Calculated properties

TiBr2 in Fm-3m by DFT (PBE) → largest spin moment on one atom 1.681 μB
L12 Fe3Ge by phonons alone in PBEsol, with the spins held in order, at 300 K → phonon-limited mean free path of electrons at 300 K 12.9 nm, phonon-limited resistivity at 300 K 23.71 μΩ cm
Ru-Co-Al compound Ru3Co2Al5 in C2/m by PET-OMat-S (machine-learned potential) (remark: without LO-TO splitting) → highest zone-center phonon 367 cm⁻¹
potassium thorium fluoride (K5Th2F13) in C2/m by DFT (r2SCAN) → density 3.90 g/cm³, energy above competing phases 65 meV/atom, cohesive energy 5.11 eV/atom
barium platinum arsenide (BaPtAs) in P213 by DFT (r2SCAN) → magnetic moment 0.00 μB per atom
zinc beryllium telluride (Zn3BeTe4) in P-43m, density: 18, kelvin: 300, masses: electron 0.59 hole 1.72 by the equilibrium of acceptors and holes → Fermi level at 300 K, above the valence-band top 0.12 eV, share of the dopant's charge that native defects cancel 0.0 %
PtGeO2 in R-3m by DFT (PBEsol) → elastic constant C13 143.3 GPa, elastic constant C33 440.5 GPa, elastic constant C44 34.48 GPa, Poisson's ratio (Hill average) 0.374, longitudinal speed of sound in a polycrystal 4.692 km/s, transverse speed of sound in a polycrystal 2.105 km/s
yttrium carbide (Y2C) in R-3m, -2% (0001) biaxial strain by PET-MAD-S 1.6 (machine-learned potential) → energy relative to the unstrained cell 9.366 meV/atom, mean in-plane stress, positive in tension -3.422 GPa
rubidium thorium fluoride (Rb2ThF6) in P-62m by DFT (PBEsol) → static dielectric constant 8.6
Nb-Ga compound NbGa3 in I4/mmm by DFT-LDA → volume 15.1 Å³ per atom; vs expt.: volume 15.69 Å³/atom (diffraction)
ThSiO4 in I41/amd by hybrid DFT (HSE06) → calculated band gap 6.99 eV
K2CrO4 in Pnma by hybrid DFT (HSE06) → calculated least direct gap 4.50 eV
anatase (TiO2), +4.5% (110) biaxial strain by DFT (PBEsol) → energy relative to the unstrained cell 28.90 meV/atom, mean in-plane stress, positive in tension 9.167 GPa
hexagonal close-packed Lu, +1% (0001) biaxial strain by DFT (r2SCAN) → density of states within about 0.2 eV of the Fermi level 1.637 states/eV per atom, mean Fermi velocity 3.062 10⁵ m/s, Drude plasma energy (mean over directions) 4.080 eV, Drude plasma energy (in the basal plane) 3.433 eV, Drude plasma energy (along c) 5.135 eV, resistivity times mean free path, ρλ (mean over directions) 10.21 10⁻¹⁶ Ω m²
PbICl in R-3m by DFT (r2SCAN) → electronic permittivity 4.96
lithium silver fluoride (LiAgF4) in I4/mcm by r2SCAN+rVV10 → density 4.62 g/cm³, energy above competing phases 29 meV/atom, cohesive energy 3.27 eV/atom